DFT results

Task: estimate the r2SCAN+rVV10 result for perovskite CaSnO3(010)/Ca2GeO4(010).
Answer: work of separation per unit area 1.61 J/m2, shortest nearest-neighbour distance across the interface 2.04 Å and interface dipole potential 0.808 eV

Q: What does r2SCAN + spin-orbit coupling give for electrons in Li2Sn(OH)6 [P21/c]?
A: The S at carrier concentration 1e+18 cm⁻³ and T = 600 K is -493 μV/K, the S at carrier concentration 1e+19 cm⁻³ and T = 600 K is -297 μV/K and the S at carrier concentration 1e+20 cm⁻³ and T = 600 K is -124 μV/K.

Q: What does r2SCAN+rVV10 give for CsBiIn2Cl6 [R3]?
A: The enthalpy of formation is -1.3 eV atom⁻¹.

Q: What does r2SCAN+rVV10 shifted to the HSE06 gap give for Rb2K3AgBr6 [C2/m]?
A: The refractive index n (λ → ∞) is 1.67, the optical permittivity ε_opt is 2.80, the RI at 589 nm is 1.70, the long-wavelength Δn is 0.014, the birefringence at 589 nm is 0.016 and the Abbe value is 35.

Q: What does r2SCAN+rVV10 give for Ba2Au4SnBi3 [P-4m2]?
A: The 450 nm reflectance is 48 %, the 550 nm reflectance is 53 %, the 633 nm reflectance is 55 % and the 650 nm reflectance is 55 %.

Task: estimate the hybrid DFT (HSE06) result for SrMnNpO5 [P-1].
Answer: magnitude of the largest Mn magnetic moment within atomic spheres 3.96 Bohr magnetons and magnitude of the largest Np magnetic moment within atomic spheres 1.19 Bohr magnetons

Q: What does DFT (r2SCAN) give for Y2Ni3Al5 [Cmc21]?
A: The plasma energy is 3.39 eV, the √⟨v_F²⟩ is 4.08 ×10⁵ m/s, the product of resistivity and mean free path is 18.3 ×10⁻¹⁶ Ω m², the lowest plasma frequency ωp is 1.59 eV, the largest intraband plasma frequency is 4.90 eV and the resistivity–mean free path product along the best axis is 9.14 ×10⁻¹⁶ Ω m².

Q: What does r2SCAN+rVV10 give for SrMgSb2 [Pnma]?
A: The elastic modulus c44 is 31.0 GPa, the elastic modulus c55 is 26.1 GPa and the elastic modulus c66 is 25.0 GPa.

Q: What does DFT (r2SCAN) give for Zn on In's site next to interstitial F in bixbyite In2O3 [Ia-3] (remark: Zn_In–F_i(+1) can rearrange into a lower defect; Zn_In–F_i can rearrange into a lower defect; the host may rearrange around Zn_In(+1); F_i can rearrange into a lower defect)?
A: The pair binding energy (Zn_In (q = +1) + F_i (q = 0) ⇌ (Zn_In–F_i) (q = +1), energy released on pairing) is 0.32 eV.

Task: estimate the hybrid DFT (HSE06) result for KNaLiAs [R3m] (on the lattice of KNaLiP).
Answer: calculated energy gap 0.5 eV

Q: What does DFT (r2SCAN) give for Sc2MnAl3 [R-3m]?
A: The ρ is 3.53 g/cm^3, the signed distance to the hull of all other phases (positive above) is -27 meV per atom, the energy of cohesion is 4.18 eV atom⁻¹ and the DOS at EF is 0.58 per eV per atom.

Task: estimate the DFT (r2SCAN) result for Ca2Rh5B2Sb [P4/mbm].
Answer: electronic density of states N(EF) with SO coupling 0.44 per eV per atom

Q: What does AM05 give for AgMgBi [C2/m]?
A: The N(E) within ~0.2 eV of EF is 0.136 states/eV per atom.

Task: estimate the DFT (r2SCAN) result for Nb2Ni2Pd [P4/mbm] (remark: metallic, and in good metals electrons carry most of the heat).
Answer: B/G 2.75, vl 5.83 km/s, vt 2.88 km/s, mean acoustic wave velocity 3.24 km/s, characteristic Debye temperature Θ 396 K and κ_min 1.1 W m-1 K-1

Q: What does HSE06 + spin-orbit coupling give for holes in UO3 [Pm-3m]?
A: The S at carrier concentration 1e+18 cm⁻³ and T = 600 K is 603 μV/K, the S at carrier concentration 1e+19 cm⁻³ and T = 600 K is 406 μV/K, the S at carrier concentration 1e+20 cm⁻³ and T = 600 K is 215 μV/K and the S at carrier concentration 1e+21 cm⁻³ and T = 600 K is 71 μV/K.

Task: estimate the DFT (r2SCAN) result for Fe4Co3 [C2/m].
Answer: mean Bader atomic volume of iron 11.2 Å^3 and mean Bader atomic volume of cobalt 11.8 Å^3

Task: estimate the DFT (r2SCAN) result for BaCu3SbO5 [Immm].
Answer: magnetic moment per atom 0.0 μ_B/atom

Task: estimate the AM05 result for L21 Fe2MnSi (remark: in its own antiferromagnetic order).
Answer: magnetic moment per atom 0.0 μ_B/atom
As measured, it has a saturation moment per atom of 0.583 μB (L2_1).

Q: What does hybrid DFT (HSE06) give for lautite (CuAsS) [Pnma]?
A: The enthalpy of formation is -0.3 eV atom⁻¹.
Measurements on it find a formation enthalpy of -64.11 kJ/mol (298 K, EMF with Cu+ solid electrolyte).

Q: What does DFT (r2SCAN) give for PrIrP [I41md]?
A: The atomic volume is 20 Å³/atom.

Task: estimate the DFT (r2SCAN) result for a (100)-oriented La21Mn8Sn7C12 surface [Fm-3m] (outermost layer a half-occupied layer of C, subsurface 4 La).
Answer: vacuum work function 2.8 eV

Task: estimate the r2SCAN+U result for AcScPuO6 [P-31c].
Answer: average Bader charge of Sc 2.09 e, average Bader charge of Ac 2.41 e, average Bader charge of Pu 2.66 e and average Bader charge of O -1.19 e

Q: What does DD-r2SCANH give for Rb2DyP5O15 [Cc] (remark: 4f levels left out)?
A: The calculated energy gap is 9.7 eV.

Task: estimate the hybrid DFT (HSE06) result for BiMg2VO6 [Cmcm].
Answer: magnetic moment per atom 0.0 μ_B/atom